Simulation summary

Ba3Si2P4 (C2/c) was studied in r²SCAN+rVV10 (remark: without LO-TO splitting), where its highest optical phonon frequency at Γ equals 472 cm^-1. WO3 (Cmcm) was studied in r²SCAN + SOC, where its undoped electrical conductivity over relaxation time at 900 K equals 0.00033 ×10¹⁸ per Ω m s. Na3Mg2RuO6 (C2/m) was studied in r²SCAN, where its CBM effective mass equals 5.30 m_0. Li2AgSb (F-43m) was studied in r²SCAN, where its V/N equals 18.1 Å³ per atom. Measurements on it find a volume of 17.83 Å³/atom (diffraction). Within r²SCAN, Ti2Mo6Al (C2/m) is found to have an ε2 at 3 eV excluding the intraband (Drude) term of 24 and an ε2 at 5 eV excluding the intraband (Drude) term of 14. Within PET-MAD-S 1.6 (machine-learned potential), Sr3NF3 (P2_1/m) is found to have a minimum optical phonon frequency ω_min at the Γ point (imaginary modes negative) of 56.50 cm^-1. V4GaGe (P4/mmm) was studied in PET-OMat-S (machine-learned potential), where its V/N equals 13.9 Å³ per atom. Within r²SCAN + SOC, FeRhSe2 (P-4m2) is found to have an anisotropy constant K of 0.28 MJ/m³ and an E_MCA of 0.14 meV per magnetic atom. AgMo2O2(PO4)(P2O7) (P2_1/c) was studied in r²SCAN+U, where its bulk modulus K equals 63 GPa. RuCo2NiSi8 (P4/mmm) was studied in r²SCAN (remark: doubtful), where its D(E) averaged from about 0.4 eV below to about 0.4 eV above EF equals 0.315 states/eV per atom. La4ZrAs5 (I4) was studied in r²SCAN+rVV10, where its elastic constant C16 equals -22.7 GPa. MnGeO2 (Cmc2_1) (biaxially strained by +1% in the (010) plane) was studied in HSE, where its calculated band gap Eg equals 2.41 eV. Within DD-RSH-CAM, O replacing N in Sc2(CN2)3 (R-3c) is found to have a trap level Et − Ev (-/+) of 4.04 eV and a trap depth Ec − Et (-/+) of 1.94 eV. Ca2PdNbO6 (P2_1/m) was studied in r²SCAN, where its MFA critical temperature Tc equals 92 K, its Weiss constant θ equals -97 K, its magnon bandwidth equals 60 meV, its spin-wave velocity vsw (maximum) equals 66 km s⁻¹ and its smallest spin wave velocity equals 5.0 km s⁻¹. Electrons in In2SiS3 (P-1) was studied in HSE06 + SOC, where its Seebeck coefficient S at T = 300 K and doping concentration 1e+18 cm⁻³ equals -503 uV/K, its Seebeck coefficient S at T = 300 K and doping concentration 1e+19 cm⁻³ equals -307 uV/K, its Seebeck coefficient S at T = 300 K and doping concentration 1e+20 cm⁻³ equals -128 uV/K and its Seebeck coefficient S at T = 300 K and doping concentration 1e+21 cm⁻³ equals -37 uV/K. The (0001) surface of Ca2NBr (R-3m) (terminated by half a plane of Br, with Ca beneath, from the bulk band edges) was studied in HSE, where its surface electron affinity equals 2.68 eV. zincblende CdSe (F-43m) was studied in WC, where its V/N equals 28.4 Å³ per atom. Experiment gives CdSe (P63mc) a volume of 28.05 Å³/atom (diffraction). Rb2Tl2PtO6 (C2/m) was studied in r²SCAN, where its hole effective mass along the b axis equals 1.4 m_0, its valence-band hole effective mass at an angle of 7° to a equals 3.2 m_0 and its m* of holes at 7° from the normal to (001) equals 10 m_0. SnI2 (Pnma) was studied in rev-vdW-DF2, where its calculated band gap Eg equals 1.92 eV. Experimentally, SnI2 (C2/m) has a band gap of 2.4 eV. alpha-AgVO3 was studied in r²SCAN, where its maximum polar-mode LO frequency ωLO equals 944 cm^-1. Ga8TeSe4S3 (P3m1) (at 1 GPa) was studied in DFT-LDA, where its calculated band gap Eg equals 0.16 eV. MnIn3O6 (R-3) was studied in HSE, where its calculated band gap Eg equals 1.27 eV. Within spline MEAM (force field), Si (Ia-3) (-3% uniaxial strain along [110]) is found to have a V/N of 17.0 Å³ per atom. When unstrained Si (Ia-3) is measured, the volume is 18.26 Å³/atom (diffraction). Ni2MnPtO8 (P2/m) (300 K) was studied in r²SCAN+U, where its cubic force at classical thermal amplitudes (% of harmonic) equals 14, its 100 × τ_4ph⁻¹/τ_total⁻¹ for heat-carrying modes equals 3 and its coherence contribution to lattice thermal conductivity in percent equals 2.